{"compound": "monoclinic K₃NiPd₂O₆ (potassium nickel palladium oxide)", "space_group": "C2/m, No. 12", "method": "HSE06 hybrid DFT", "calculated direct band gap [eV]": 0.71}
{"compound": "trigonal V₂WO₆ (vanadium tungsten oxide)", "space_group": "P3̄1m, No. 162", "method": "r2SCAN+U", "calculated direct band gap [eV]": 0.77, "calculated band gap with SOC [eV]": 0.66}
{"compound": "ScInS3", "space_group": "Cmc21", "method": "HSE06+D3", "calculated direct band gap [eV]": 2.75, "density [g/cc]": 3.80, "formation energy with respect to competing phases [meV/atom]": 50}
{"compound": "AgInW2O8", "space_group": "P2/c", "method": "HSE06 hybrid DFT", "calculated direct band gap [eV]": 3.94, "density [g/cc]": 7.78, "experiment": "AgInW2O8 (P2/c): band gap 3.12 eV (nanostructure, UV-vis diffuse reflectance)"}
{"compound": "triclinic C₁₆H₁₀N₂O₃", "space_group": "P1̄, No. 2", "method": "HSE06 hybrid DFT", "calculated direct band gap [eV]": 4.01, "calculated band gap with SOC [eV]": 4.02}
{"compound": "triclinic C₁₆H₃₂N₄O₈S₂", "space_group": "P1̄, No. 2", "method": "HSE06 hybrid DFT", "calculated direct band gap [eV]": 4.09, "calculated band gap with SOC [eV]": 4.09}
{"compound": "SrPd3O6", "space_group": "Cmmm", "method": "HSE06 hybrid DFT", "calculated direct band gap [eV]": 1.08, "calculated band gap with SOC [eV]": 1.02, "calculated lowest direct energy gap with spin–orbit effects [eV]": 1.08}
{"compound": "monoclinic C₁₃H₁₃N₃O", "space_group": "Pc, No. 7", "method": "HSE06 hybrid DFT", "calculated direct band gap [eV]": 3.94, "calculated band gap with SOC [eV]": 3.94}
{"compound": "monoclinic Zn₂VO₇P", "space_group": "Cm, No. 8", "method": "HSE06 hybrid DFT", "calculated direct band gap [eV]": 4.06, "calculated band gap with SOC [eV]": 3.92}
{"compound": "monoclinic Ga₂TeS₂", "space_group": "Cc, No. 9", "method": "HSE06 hybrid DFT", "calculated direct band gap [eV]": 1.39, "calculated band gap with SOC [eV]": 1.32, "calculated lowest direct energy gap with spin–orbit effects [eV]": 1.38}
{"compound": "TlPCl3", "space_group": "P-1", "method": "HSE06 hybrid DFT", "calculated direct band gap [eV]": 2.07, "calculated band gap with SOC [eV]": 2.04, "calculated lowest direct energy gap with spin–orbit effects [eV]": 2.07}
{"compound": "tetragonal BiRuF₇ (bismuth ruthenium fluoride)", "space_group": "I4/m, No. 87", "method": "r2SCAN+rVV10", "calculated direct band gap [eV]": 0.12}
{"compound": "Ba3P2Se8", "space_group": "P-3m1", "method": "HSE06 hybrid DFT", "calculated direct band gap [eV]": 1.49, "calculated band gap with SOC [eV]": 1.48}
{"compound": "TmAgS2", "space_group": "I41md", "method": "HSE06 hybrid DFT", "remark": "4f levels left out", "calculated direct band gap [eV]": 3.20}
{"compound": "CsAgPdF6", "space_group": "P312", "method": "HSE06 hybrid DFT", "calculated direct band gap [eV]": 3.01, "calculated band gap with SOC [eV]": 2.89}
{"compound": "SrC2-II", "space_group": "C2/c", "method": "GW (G0W0@r2SCAN)", "calculated direct band gap [eV]": 4.98, "quasiparticle residue at the top of the valence band": 0.77, "quasiparticle renormalization factor Z at the CBM": 0.83, "calculated band gap with SOC [eV]": 4.61, "calculated lowest direct energy gap with spin–orbit effects [eV]": 4.98}
{"compound": "C17H16ClN3O2", "space_group": "P-1", "method": "HSE06 hybrid DFT", "calculated direct band gap [eV]": 2.86, "calculated band gap with SOC [eV]": 2.83}
{"compound": "monoclinic (NH₄)₂Cu(C₂O₄)₂", "space_group": "P2₁/c, No. 14", "method": "HSE06 hybrid DFT", "calculated direct band gap [eV]": 4.55}
{"compound": "monoclinic FrMn₄O₈ (francium manganese oxide)", "space_group": "C2/m, No. 12", "method": "HSE06 hybrid DFT", "calculated direct band gap [eV]": 1.77}
{"compound": "WMoTe2Se2", "space_group": "P3m1", "method": "r2SCAN+rVV10", "calculated direct band gap [eV]": 0.42, "calculated band gap with SOC [eV]": 0.18}
{"compound": "monoclinic Cu₂HfO₄ (copper hafnium oxide)", "space_group": "P2₁, No. 4", "method": "r2SCAN meta-GGA", "calculated direct band gap [eV]": 0.89}
{"compound": "monoclinic Sr₂Ti₁₃O₂₂ (strontium titanium oxide)", "space_group": "C2, No. 5", "method": "HSE06 hybrid DFT", "calculated direct band gap [eV]": 1.67}
{"compound": "cubic B₂S₃ (boron sulfide)", "space_group": "I2₁3, No. 199", "method": "HSE06 hybrid DFT", "calculated direct band gap [eV]": 2.60}
{"compound": "Na2MgMn2O6", "space_group": "R-3", "method": "HSE06 hybrid DFT", "calculated direct band gap [eV]": 4.04}
{"compound": "chalcopyrite cadmium silicon phosphide", "system": "with r2SCAN cell and atomic positions", "method": "QSGW", "calculated direct band gap [eV]": 2.43, "experiment": "smallest direct gap 2.65 eV (chalcopyrite, 293 K, thermoreflectance)"}
{"compound": "wolframite-type ScTaO4", "space_group": "P2/c", "method": "r2SCAN meta-GGA", "calculated direct band gap [eV]": 4.66}
{"compound": "tetragonal CrTiF₆ (chromium titanium fluoride)", "space_group": "I4/mmm, No. 139", "method": "HSE06 hybrid DFT", "calculated direct band gap [eV]": 1.78}
{"compound": "GeV4Se8", "space_group": "I-4m2", "method": "r2SCANh", "calculated direct band gap [eV]": 0.49, "density [g/cc]": 5.40, "experiment": "GeV4Se8 (cubic, F-43m): density 5.787 g/cm³ (calculated from X-ray cell)"}
{"compound": "monoclinic C₇H₂NBr₂Cl", "space_group": "P2₁/m, No. 11", "method": "HSE06 hybrid DFT", "calculated direct band gap [eV]": 4.08, "calculated band gap with SOC [eV]": 4.01}
{"compound": "hexagonal Li-Ba-Sr-Bi compound Li₃BaSr₂Bi₃", "space_group": "P6₃/mcm, No. 193", "method": "r2SCAN+rVV10", "calculated direct band gap [eV]": 1.18}
{"compound": "triclinic C₂₄H₁₈N₆", "space_group": "P1̄, No. 2", "method": "r2SCAN+rVV10", "calculated direct band gap [eV]": 0.24}
{"compound": "rhombohedral K₂PbNp₃S₈ (potassium lead neptunium sulfide)", "space_group": "R3m, No. 160", "method": "r2SCAN+rVV10", "calculated direct band gap [eV]": 1.06, "calculated band gap with SOC [eV]": 0.92}